Calculated properties

Q: What does DFT (r2SCAN) give for LaAu6In2 (Immm)?
A: The reflectivity for light of wavelength 450 nm is 61 %, the reflectivity for light of wavelength 550 nm is 65 %, the reflectivity for light of wavelength 633 nm is 66 % and the reflectivity for light of wavelength 650 nm is 66 %.

Q: What does DFT (r2SCAN) give for the (001) face of MgPd2As (Cmcm) (3.6 Å film) (remark: doubtful)?
A: The work function is 4.32 eV.

Task: estimate the DFT (r2SCAN) result for HfNbGaC (P-3m1).
Answer: interband part of Im ε(ω) at a photon energy of 3 eV 16 and interband part of Im ε(ω) at a photon energy of 5 eV 9.7

Q: What does DFT (r2SCAN) give for Sc3RuZn8 (P3m1)?
A: The lightness in the CIE L*a*b* color space is 77, the a* is 2, the CIELAB b* is 1 and the colour coordinate C* (CIELAB) is 2.

Task: estimate the DFT (r2SCAN) result for Sr4GeSi3O8(OH)8 (P1).
Answer: theoretical density 3.62 g/cc, formation energy ΔE_cp relative to the most competing phases 3 meV per atom and cohesive energy (E_coh) 5.09 eV/atom

Task: estimate the hybrid DFT (HSE06) result for CsTl2MnBr8 (P2/m).
Answer: magnitude of the largest Mn magnetic moment within atomic spheres 3.72 Bohr magnetons

Q: What does r2SCAN+D3(BJ) give for MgCd3Ga5 (Fmm2) (+1.2% shear strain between [100] and [001])?
A: The electronic density of states near the Fermi level (within about 0.2 eV) is 0.346 states/eV per atom.

Task: estimate the DFT (r2SCAN) result for MnPtNi4 (Cmmm) (-1.5% uniaxial strain along [100]).
Answer: lowest ω_opt(Γ) (< 0 if imaginary) 131.5 cm-1

Task: estimate the r2SCAN+rVV10 result for ordered In0.5Al0.5Sb (R3m) (at 300 K).
Answer: cutoff frequency for 50% of the phonon heat transport 40 cm-1 and cutoff frequency for 90% of the phonon heat transport 84 cm-1

Q: What does DFT (r2SCAN) give for V3Mo3Al2 (R32)?
A: The magnitude of the Mo quadrupole coupling constant is 8.48 MHz, the Mo NQR frequency ν_NQR (highest line) is 2.54 MHz, the zz component of the Al electric-field-gradient tensor in its principal axis system is 0.19 ×10²¹ V/m², the electric field gradient asymmetry η at the aluminum nucleus is 0.00, the magnitude of the Al quadrupole coupling constant is 0.682 MHz and the Al NQR frequency ν_NQR (highest line) is 0.205 MHz.

Task: estimate the r2SCAN+U result for K2Cu3Ge5O14 (P-1).
Answer: largest sphere-integrated spin magnetisation 0.71 Bohr magnetons

Task: estimate the r2SCAN+rVV10 result for Co2VTe3 (P21/m).
Answer: first-neighbor distance r(Co–Co) 2.47 angstrom, shortest Co–Te bond length 2.53 angstrom and shortest Co–V bond length 2.57 angstrom

Task: estimate the LC-ωPBE result for chalcopyrite ZnGeP2 (on the r2SCAN structure).
Answer: calculated band gap 6.19 eV
Experiment gives ZnGeP2 (I-42d) a band gap of 2.2 eV (chalcopyrite, 298 K).

Task: estimate the HSE06+D3(BJ) result for C6H2F4 (P21/c).
Answer: calculated minimum direct band gap 5.364 eV

Task: estimate the DFT (r2SCAN) result for the (101) surface of Ca4FeN4 (Ibca) (ending in half a plane of N over CaN, from the bulk band edges).
Answer: surface electron affinity χ 2.07 eV

Task: estimate the r2SCAN+U+rVV10 result for K2MnI5 (I4mm).
Answer: volume per atom 41.7 Å^3/atom

Task: estimate the r2SCAN+rVV10 result for BiAuO(SO4) (Pbca).
Answer: theoretical density 6.85 g/cc, formation energy ΔE_cp relative to the most competing phases 112 meV per atom and cohesive energy (E_coh) 4.12 eV/atom

Task: estimate the DFT (r2SCAN) result for TiFeRhAl (F-43m).
Answer: electron occupation of the 3p subshell per aluminum atom 2.4 and aluminum 3p band centre (filled states only, valence band top at zero) -3.49 eV

Q: What does DFT (r2SCAN) give for Lu2O2(O2) (C2/m)?
A: The clamped-ion dielectric permittivity ε(∞) is 3.97, the frequency of the softest optical mode at the Brillouin-zone center is 104 cm-1 and the maximum phonon frequency ω_max at Γ (with NAC) is 914 cm-1.

Task: estimate the DFT (r2SCAN) result for Li4Ga3Si3O12Cl (P-43n).
Answer: single-axis rms displacement u_rms (Li, 0 K) 0.087 angstrom, single-axis rms displacement u_rms (Ga, 0 K) 0.039 angstrom, single-axis rms displacement u_rms (Si, 0 K) 0.042 angstrom, single-axis rms displacement u_rms (O, 0 K) 0.057 angstrom and single-axis rms displacement u_rms (Cl, 0 K) 0.066 angstrom

Q: What does DFT (r2SCAN) give for Au2CuGa (P4/mmm)?
A: The DOS(E_F) is 0.27 per eV per atom.

Task: estimate the DFT (r2SCAN) result for the (101) surface of Li2BaSnSe4 (I-42m).
Answer: surface formation energy 0.48 J/m2

Task: estimate the DFT (r2SCAN) result for V5Cr4Fe (P4/mmm).
Answer: bulk modulus B 135 GPa

Task: estimate the r2SCAN+rVV10 result for Tl2Hg2Cd4Te7 (P42nm).
Answer: formation energy from the elements -0.34 eV/atom

Task: estimate the r2SCAN+rVV10 result for SrSb (P-62m).
Answer: modulus of rigidity (G) 21.0 GPa, Young's modulus of elasticity 52.8 GPa, Poisson ratio 0.26, theoretical density 4.69 g/cc, bulk modulus under hydrostatic loading 35.9 GPa and A^U 0.12

Q: What does DFT (r2SCAN) give for CaIrGe (P21/c)?
A: The volume per atom is 19.9 Å^3/atom.

Task: estimate the DFT (r2SCAN) result for KAlCr2O8 (P-3m1).
Answer: electron occupation of the 3p subshell per potassium atom 6.0, potassium 3p band centre (filled states only, valence band top at zero) -11.00 eV, electron occupation of the 3p subshell per aluminum atom 0.6, aluminum 3p band centre (filled states only, valence band top at zero) -4.76 eV, electron occupation of the 3d subshell per chromium atom 3.9 and chromium 3d band centre (filled states only, valence band top at zero) -3.99 eV

Q: What does DFT (r2SCAN) give for NbPd6Zn (P4/mmm)?
A: The bulk modulus B is 187 GPa.

Task: estimate the a hybrid's calculation of manganese's light (HSE06 ΔSCF on r2SCAN+U's structure, scaled to measurement) result for MgBeAlF7 (Cmce).
Answer: luminescence energy of divalent manganese 2.16 eV

Q: What does DFT (r2SCAN) give for Sc5Ru4Al (P4/mmm)?
A: The absorption cross section per unit volume of a small sphere in water from 400 to 700 nm is 13 μm²/μm³ and the absorption cross section per unit volume of a small sphere in water from 700 to 1350 nm is 9.8 μm²/μm³.

Task: estimate the hybrid DFT (HSE06) result for RbH2AsO4 (Fdd2).
Answer: calculated min. direct gap 6.05 eV and calculated band gap in the presence of spin-orbit coupling 6.06 eV

Task: estimate the DFT-PBEsol result for the (110) face of MgMn2Rh3 (P4/mmm) (8.5 Å film).
Answer: magnetization M 1.27 Bohr magnetons per atom